{"compound": "HoAlGeO", "space_group": "P4/nmm", "method": "r²SCAN", "cell volume per atom [Å3/atom]": 17.4}
{"compound": "Cs3Sr2Cl7", "space_group": "I4/mmm, #139", "method": "HSE06", "cell volume per atom [Å3/atom]": 38.7}
{"compound": "H22Si12C4O21", "space_group": "R3, #146", "method": "r2SCAN+rVV10", "cell volume per atom [Å3/atom]": 16.0}
{"compound": "bcc V", "method": "PBE", "cell volume per atom [Å3/atom]": 13.5, "observed": "volume 13.85 Å³/atom (300 K, diffraction)"}